Calculated properties

antifluorite sodium selenide (space group #225) by r2SCAN+rVV10 => volume 25.6 Å³ per atom; vs measured: volume 26.31 Å³/atom (diffraction)
tetragonal Zn2ZrGe (space group #123) by PET-MAD-S 1.6 (machine-learned potential) => elastic stiffness constant C44 58.40 GPa, Poisson's ratio (Voigt–Reuss–Hill average) 0.276, aggregate compressional wave velocity VP 4.928 km/s, polycrystalline transverse sound velocity 2.743 km/s, Debye temperature (elastic) 358.0 K
tetragonal AuPtCa4 (space group #123) by r2SCAN => ε2^inter(3 eV) 2.6, ε2^inter(5 eV) 4.3
hexagonal TiMn3O8 (space group #186) by HSE06 => calculated minimum direct band gap 3.43 eV
tetragonal Ga2Rh4CrY (space group #123) by r2SCAN => occupation n_4s per Ga atom 1.1, Ga 4s-band center vs. EF (occupied states) -7.05 eV, occupation n_4p per Ga atom 2.2, Ga 4p-band center vs. EF (occupied states) -3.53 eV
Ti5Ru6Sb (space group Immm) by r2SCAN => elastic stiffness constant C11 390 GPa, elastic stiffness constant C12 134 GPa, elastic stiffness constant C13 170 GPa, elastic stiffness constant C22 426 GPa, elastic stiffness constant C23 132 GPa, elastic stiffness constant C33 387 GPa
trigonal PuNa2Cs3Cl9 (space group #164) by r2SCAN+U => unsigned on-site spin magnetic moment (Pu, w/ SOC) 3.67 Bohr magnetons, total spin moment (SOC included) 3.84 μB per formula unit
monoclinic AuPd3Ta (space group #12) by r2SCAN => real part of the dielectric function at 633 nm 7.9, ε2 at 633 nm 30